Crystal	Space group	Case	Theory	Remark	Result	experimental value
La2O3(0001) (P-3m1) on Cu2MgSiSe4(010) (Pmn2_1)	-	-	r²SCAN+rVV10	-	W_sep 0.79 J m⁻²; minimum distance across the interface d_min 2.00 angstrom; interface dipole barrier -1.12 eV	-
orthorhombic Ti3Ir2Pt	Cmmm	-	DFT (r2SCAN)	-	Ti 3d electron count per atom (filled states) 2.8; Ti 3d-band center vs. EF (occupied states) -2.46 eV; Ir 5d electron count per atom (filled states) 8.0; Ir 5d-band center vs. EF (occupied states) -3.38 eV; Pt 5d electron count per atom (filled states) 8.8; Pt 5d-band center vs. EF (occupied states) -4.34 eV	-
cubic Sc6Ni7Zn16	Fm-3m	-	DFT (r2SCAN)	-	absorption cross section per particle volume (C_abs/V) for a small sphere immersed in water, 400 to 700 nm 21 μm²/μm³; absorption cross section per particle volume (C_abs/V) for a small sphere immersed in water, 700 to 1350 nm 5.3 μm²/μm³	-
monoclinic CsOsOBr4	C2/m	Mössbauer signal from 189Os nuclei	r²SCAN+rVV10	-	isomer shift δ at the Os site referred to the iridium-189 source 0.28 mm/s	-
monoclinic SrHf(PO4)2	C2/m	-	hybrid DFT (HSE06)	-	computed minimum direct energy gap 6.63 eV; computed band gap with SOC 6.62 eV; computed direct gap Eg,dir with spin-orbit coupling included 6.62 eV	-
rhombohedral CaPdGaSn	R3m	-	DFT (r2SCAN)	-	magnitude of CQ(Pd) 57.0 MHz; highest NQR transition frequency for Pd 17.1 MHz; principal component of the electric field gradient at the gallium site 10.0 ×10²¹ V/m²; asymmetry parameter η of the Ga EFG tensor 0.00; magnitude of CQ(Ga) 41.5 MHz; highest NQR transition frequency for Ga 20.7 MHz	-
orthorhombic K2LiAlBi2	Ibam	-	hybrid DFT (HSE06)	-	computed energy band gap 1.24 eV	-
Ba2Sr4Hf3O10S2	Cmce	-	DFT (r2SCAN)	-	magnetic moment per atom 0.00 Bohr magnetons per atom	-
amorphous La72Sr28 oxide	-	-	r²SCAN+rVV10	a learned potential made the glass	harmonic lattice specific heat CV at 100 K 0.189 J/g·K; harmonic lattice specific heat CV at 150 K 0.260 J/g·K; harmonic lattice specific heat CV at 200 K 0.305 J/g·K; harmonic lattice specific heat CV at 250 K 0.333 J/g·K; harmonic lattice specific heat CV at 300 K 0.351 J/g·K; harmonic lattice specific heat CV at 400 K 0.371 J/g·K	-
Cu2U3O8(CO3)2(OH)2·4H2O	P-1	-	r²SCAN+rVV10	-	in-plane hole effective mass 6.9 mₑ; mh* (DOS) 6.4 mₑ; NV (300 K) 4.1e+20 cm⁻³; splitting between the top valence band and the next same-spin band 0.04 eV; energy separation between the spin-up and spin-down valence-band maxima 0.19 eV	-
Ce2Co7B3	P6/mmm	-	DFT (r2SCAN)	-	E_above_hull 12 meV per atom; cohesion energy 5.27 eV atom⁻¹; ρ_calc 8.61 g/cm3	-
monoclinic CsKMoO4	P2_1/m	-	DFT (r2SCAN)	-	energy separation between the two highest valence bands 0.00 eV	-
orthorhombic MoW2N6	C222	1.5 GPa	DFT (PBEsol)	-	atomic volume 20.4 Å^3/atom	-
monoclinic LiAsP2O7	C2	-	DFT (r2SCAN)	-	magnetic moment per atom 0.00 Bohr magnetons per atom	-
triclinic MgHg3Zn2S2Se4	P1	-	PET-OMat-S+D3(BJ) (machine-learned potential)	-	formation enthalpy -0.53 eV atom⁻¹	-
monoclinic Co3Zn22	C2/m	-	DFT (r2SCAN)	-	density of states at the Fermi level 0.35 per eV per atom	-
cubic LiHfNiGa	F-43m	-	DFT (r2SCAN)	-	computed minimum direct energy gap 1.49 eV; computed band gap with SOC 0.91 eV	-
monoclinic Al2SeS	Cm	-	HSE06+D3(BJ)	-	computed energy band gap 2.25 eV	-
trigonal PoBiBr	P3m1	atomically thin sheet, 2-layer	r²SCAN+D3(BJ)	-	cleavage energy 0.42 J m⁻²	-
cinnabar (HgS)	-	under biaxial strain of -4.5% in the (10-10) plane, other dimensions fixed	r²SCAN+D3(BJ)	-	average nearest-neighbor distance 2.399 angstrom; shortest Hg–X distance (X in the first shell) 2.398 angstrom	-
tetragonal MgCoGe	P4/nmm	(001) in-plane biaxial strain of -0.75%	hybrid DFT (HSE06)	-	frequency of the lowest Γ-point optical mode (negative values denote imaginary frequencies) 150.4 cm^-1	-
monoclinic Tl2FeCl4	P2_1	-	r²SCAN+U+rVV10 shifted to the HSE06 gap	-	direct absorption edge (α = 1 μm⁻¹) 3.71 eV; computed absorption onset relative to the band gap 0.22 eV; direct absorption edge (α = 10 μm⁻¹) 4.90 eV; direct absorption coefficient at 589 nm 0.00 per μm; ideal solar cell efficiency for a 0.5 μm thick absorber with direct absorption only 0.6 %	-
monoclinic La2CoGeO6	P2_1/c	-	r²SCAN+U	without LO-TO splitting	maximum zone-center phonon frequency (no LO-TO splitting) 693 cm^-1	-
orthorhombic La8Nb7O22(110) slab	Ccc2	O-terminated, with NbO beneath	DFT (r2SCAN)	-	work function φ 2.04 eV	-
orthorhombic MgZnRhO4(101) slab	Imma	terminated by a half layer of Mg, with Zn beneath	DFT (r2SCAN)	-	azimuthally averaged tensile surface stress -1.4 N/m	-
α-ThSi2-type SrSi2	-	spin-orbit: if heavy	isotropic Eliashberg theory in r²SCAN	-	superconducting Tc within the isotropic approximation to Eliashberg theory 0.3 K	superconducting temperature 3.1 K
monoclinic Ca2ScPaN4	P2/m	-	r²SCAN shifted to the HSE06 gap	-	n(589 nm, E ⊥ ab) 2.64; index of refraction along b at a wavelength of 589 nm 2.83; refractive index for 589 nm light polarised parallel to the a-axis 2.86	-
Fm-3m Ag(111) on I41md NbP(101)	-	-	r²SCAN+rVV10	-	W_sep 2.08 J m⁻²; minimum distance across the interface d_min 2.39 angstrom; Φ(Ag) − Φ(NbP) -0.0156 eV	-
tetragonal Ca2CoNi3Ge4	P-4m2	-	DFT (r2SCAN)	-	Ge 4p electron count per atom (filled states) 3.3; Ge 4p-band center vs. EF (occupied states) -3.31 eV	-
monoclinic Rb2LaNpSe4	P2/m	-	r²SCAN+rVV10	-	Np 5f electron count per atom (filled states) 4.2; Np 5f-band center vs. VBM (occupied states) -0.69 eV; Se 4p electron count per atom (filled states) 4.8; Se 4p-band center vs. VBM (occupied states) -2.66 eV	-
monoclinic KCu2F5	C2/c	-	r²SCAN shifted to the HSE06 gap	-	direct absorption edge (α = 1 μm⁻¹) 4.61 eV; computed absorption onset relative to the band gap 0.04 eV; direct absorption edge (α = 10 μm⁻¹) 4.70 eV; direct absorption coefficient at 589 nm 0.00 per μm; ideal solar cell efficiency for a 0.5 μm thick absorber with direct absorption only 0.0 %	-
triclinic Ca4Ti4GeSi3O20	P1	-	DFT (r2SCAN)	-	B0 129 GPa	-